Crystal, Symmetry, Case, Functional, Remark, Highest-frequency Γ mode without LO–TO splitting [cm^-1], measured
triclinic Ag2VO2(AsO4), "P-1, triclinic", -, DFT (r2SCAN), without LO-TO splitting, 951, -
AlF3, Im-3, -, DFT (r2SCAN), without LO-TO splitting, 673, -
cubic Pd7Ge, "Fm-3m, cubic", -, DFT (r2SCAN), has imaginary modes; without LO-TO splitting, 240, -
tetragonal LiSr2NS, "P4/mmm, tetragonal", -, PBEsol+D3, without LO-TO splitting, 646, -
orthorhombic TiZr2C2, "Immm, orthorhombic", -, hybrid DFT (HSE06), without LO-TO splitting, 630, -
rhombohedral Sc2In2AlN5, "R3m, rhombohedral", same cell size and shape as Sc2Ga2AlN5, DFT (r2SCAN), without LO-TO splitting, 779, -
tetragonal V2Fe3Al, "P4/mmm, tetragonal", -, DFT (PBEsol), without LO-TO splitting, 389, -
hexagonal LiSrP, "P-6m2, hexagonal", -, AM05, without LO-TO splitting, 441, -
calcite-type GaBO3, R-3c, -, DFT (r2SCAN), without LO-TO splitting, 1254, -
tetragonal MnAlSn, "I4mm, tetragonal", -, DFT (LDA), without LO-TO splitting, 372, -
rhombohedral PbLaPSe, "R3m, rhombohedral", -, MACE-MPA-0+D3(BJ) (machine-learned potential), without LO-TO splitting, 225, -
monoclinic Ho(CH3ON)2(HCO2)3, "C2, monoclinic", -, DFT (r2SCAN), without LO-TO splitting, 3548, -
rhombohedral Hf2In2N, "R-3m, rhombohedral", -, MACE-MPA-0 (machine-learned potential), without LO-TO splitting, 376, -
B3AlN2As2, Cm, -, DFT (r2SCAN), without LO-TO splitting, 893, -
triclinic Mn2FeWO6, "P1, triclinic", -, r2SCAN+U, without LO-TO splitting, 785, -
rhombohedral antimony telluride, -, -, LAK, without LO-TO splitting, 163, "highest zone-centre phonon = 165 cm⁻¹ (rhombohedral, Raman spectroscopy)"
orthorhombic SrMg14VO16, "Pmmm, orthorhombic", -, r2SCAN+U, without LO-TO splitting, 721, -
orthorhombic BiAsS3, "Pnma, orthorhombic", -, r2SCAN+rVV10, without LO-TO splitting, 332, -
wurtzite-derived beryllium silicon nitride, -, -, DFT (r2SCAN), without LO-TO splitting, 953, -
monoclinic K3VF6, "C2/m, monoclinic", -, r2SCAN+U, has imaginary modes; without LO-TO splitting, 526, -
tetragonal Sc5Ru4Au, "P4/mmm, tetragonal", -, PET-MAD-S 1.6 (machine-learned potential), without LO-TO splitting, 309, -
orthorhombic Re5Ga, "Cmmm, orthorhombic", -, DFT (PBEsol), without LO-TO splitting, 212, -
BeGaAlSe4, I-4, +1.6% biaxial strain in the (001) plane, DFT (PBEsol), without LO-TO splitting, 492, -
tetragonal RuCoCuAl, "P4mm, tetragonal", -, DFT (r2SCAN), without LO-TO splitting, 305, -